We ran r2SCAN+U on PbMn2SnO8 (Cmmm) and found that its Pb-site Vzz is -10.1 ×10²¹ V/m², its electric field gradient asymmetry η at the lead nucleus is 0.01, its Mn-site Vzz is 3.32 ×10²¹ V/m², its electric field gradient asymmetry η at the manganese nucleus is 0.82, its Mn quadrupolar coupling constant CQ (absolute value) is 26.5 MHz and its highest NQR transition frequency for Mn is 7.21 MHz.

When a Mg-on-Nd substitution in Ruddlesden–Popper NaNdTiO4 (P4/nmm) (under the most favorable growth conditions for the defect) is calculated with r2SCAN with HSE06 band edges (remark: further charges may be stable; The perfect crystal gains by a distortion that a defect or a carrier set off in another calculation, so it is probably unstable at 0 K, and these numbers are for the undistorted form), the formation energy in the 0 charge state with the Fermi level at the valence band maximum is 2.59 eV and the formation energy in the -1 charge state with the Fermi level at the valence band maximum is 3.89 eV.

We ran r2SCAN meta-GGA on V2WRu9 (R3m) and found that its avg. Im ε_inter for λ from 800 to 2500 nm is 83.

When Ti7MnAl24 (P4mm) is calculated with PBEsol+DMFT at 600 K with a fixed double counting, the magnetic-ion character at the poorer band edge in DMFT, set to 0 if gapless or if a wide band determines the gap is 0.00 %.

We ran r2SCAN meta-GGA on Ba2SmSbO6 (Fm-3m) and found that its V/N is 15.6 Å^3/atom. Experimentally, it has a volume of 15.37 Å³/atom (diffraction).

When Fe3NiAs4 (Pm) is calculated with r2SCAN meta-GGA, the magnetization M is 0.23 Bohr magnetons per atom.

When AgBiOF2 (Cmcm) is calculated with r2SCAN meta-GGA, the a-axis electron effective mass is 0.46 m0, the electron mass parallel to the c-axis is 0.63 m0 and the me* along b is 0.76 m0.

We ran r2SCAN meta-GGA on PdAu3Ga3 (C2/m) and found that its Pd-site Vzz is -1.84 ×10²¹ V/m², its Pd quadrupolar coupling constant CQ (absolute value) is 29.4 MHz and its highest NQR transition frequency for Pd is 8.81 MHz.

We ran r2SCAN+SOC on V12MnGe3 (Pmmm) and found that its magnetic anisotropy constant K is 0.0002 MJ/m³ and its magnetic polarization J (spin only) is 0.06 T.

When LaAuS2 (P21/m) is calculated with r2SCAN meta-GGA, the r2SCAN band gap without spin-orbit coupling is 1.31 eV.

When the (001) surface of YThSi2 (Pmma) is calculated with r2SCAN meta-GGA (remark: on the Th side of (001), next to Th, at a higher saddle than the lowest, with the bond at 1.29 Å), the energy of the N2 dissociation transition state with the r2SCAN functional is -0.87 eV.

When D019 Mg0.75Cd0.25 is calculated with r2SCAN meta-GGA, the L* is 94, the CIELAB red-green coordinate a* is -1, the color parameter b* is -1 and the colour coordinate C* (CIELAB) is 1.